Crystal & Space group & System & Functional & Remark & Result & expt. \\
\hline
La2 Si3 Zn1 & P-6m2 & - & r²SCAN & - & ρ_calc 5.39 g/cm3; cohesive energy (E_coh) 4.64 eV per atom; density of states at the Fermi level 0.20 per eV per atom & - \\
delta-Mn2GeO4 & - & - & PBEsol+DMFT at 600 K, paramagnetic & - & maximum DMFT instantaneous local moment √⟨m_z²⟩ 4.86 μB; largest dynamically screened local magnetic moment along a single axis in the paramagnetic phase (DMFT) 4.8 μB; theoretical energy gap of the paramagnetic state from dynamical mean-field theory 3.3 eV & - \\
Bi3 P1 Zr5 & P6_3/mcm & - & r²SCAN & - & V/N 22 Å3/atom & - \\
K1 La1 O4 V1 & P4/nmm & double counting: following, kelvin: 1200 & PBEsol+DMFT at 1200 K & - & magnetic-ion contribution to the states at the poorer edge of the DMFT gap (0 if there is no gap or a wide band sets it) 0.0 % & - \\
Br2 H2 Hf1 & P-4m2 & - & optB86b-vdW & - & E_compound − E_competing phases 31 meV atom⁻¹ & - \\
F4 S4 Sb2 Si1 & C2 & - & r²SCAN+rVV10 with independent particles and HSE06's gap, at long wavelengths & - & long-wavelength birefringence in the independent-particle approximation 0.581; index of refraction n(λ → ∞) at the independent-particle level 2.35 & - \\
N3 Y1 Zn3 & P6_3/m & - & HSE06 & - & theoretical lowest direct bandgap 1.50 eV; ρ_calc 5.54 g/cm3; E_compound − E_competing phases 57 meV atom⁻¹ & - \\
NaSrSb & P-62m & - & r²SCAN & - & theoretical energy gap 1.4 eV & - \\
B4 Mg1 Sc1 & Pmmm & - & LDA & - & V/N 9 Å3/atom & - \\
Cl6 Cs2 K1 Rh1 & Fm-3m & - & HSE06 & - & theoretical energy gap 3.4 eV & - \\
Bi1 Sb3 Se2 Te4 & Cm & 2D sheet, 1 layer & MACE-MPA-0+D3(BJ) (machine-learned potential) & - & cleavage energy 0.4 J m⁻² & - \\
Ge1 Pd2 Si1 & Pmm2 & - & PBEsol & - & V/N 15 Å3/atom & - \\
KPbF3 & R3c & - & HSE06 & - & theoretical lowest direct bandgap 5.75 eV & - \\
N2 Sc1 Y1 & P3m1 & - & PBEsol & - & ρ_calc 4.439 g/cm3; average nearest-neighbor distance 2.179 Å; lattice parameter a 3.835 Å; c-axis lattice parameter 4.755 Å; average nearest-neighbor distance at the 4-coordinate Sc site 2.197 Å & - \\
Al1 As1 N1 Y1 & P3m1 & - & MACE-MPA-0 (machine-learned potential) & - & formation energy per atom -1.1 eV per atom & - \\
γ-TiCu & P4/nmm & +2% biaxial strain in the (001) plane & PBEsol & - & V/N 14 Å3/atom & unstrained TiCu (P4/nmm): volume 14.22 Å³/atom (diffraction) \\
La1 Se2 & P2_1/c & - & r²SCAN & - & ρ_calc 6.23 g/cm3; E_compound − E_competing phases -7 meV atom⁻¹; cohesive energy (E_coh) 5.02 eV per atom & - \\
H1 Mn4 Na1 O4 & I-4 & - & a study of an altermagnet's splitting in HSE06 (with r²SCAN's k-mesh correction) & from a coarse k-mesh & HSE06 mean altermagnetic band splitting 0.131 eV & - \\
Ca1 Mg2 Sb2 & P-3m1 & - & LDA & - & V/N 27 Å3/atom & volume 28.51 Å³/atom (diffraction) \\
I2 La2 Os1 & R-3m & - & PBE & - & ρ_calc 6.29 g/cm3; E_compound − E_competing phases 217 meV atom⁻¹; cohesive energy (E_coh) 4.69 eV per atom & - \\
In2Ga2Al3Sb7 & I-4m2 & - & PET-OMAD-S (machine-learned potential) & - & wavenumber of the lowest-lying optical phonon at the Brillouin zone centre (negative if imaginary) 32.20 1/cm & - \\
S2 Ti1 & Pbcn & - & LDA & doubtful: it includes the strain energy of another functional's geometry & formation energy per atom -1.4 eV per atom & S2 Ti1 (P-3m1): formation enthalpy -407.1 kJ/mol, or -1.4064 eV/atom (298 K) \\
Sn2SeCl2 & P-3m1 & - & r²SCAN+rVV10 & - & largest principal effective mass of holes 0.92 m_e; VB1–VB2 splitting at the VBM 1.77 eV; smallest splitting between the lowest and next conduction bands near the conduction band minimum 1.13 eV; smallest separation ΔE_min to the next band for near-edge hole states 1.52 eV; magnitude of the exchange splitting of the conduction band edge 0.00 eV; abs(Ev↑ − Ev↓) 0.00 eV & - \\
K3TlO3 & C2/m & - & PBE & - & ρ_calc 4.09 g/cm3; E_compound − E_competing phases 15 meV atom⁻¹; cohesive energy (E_coh) 3.09 eV per atom & - \\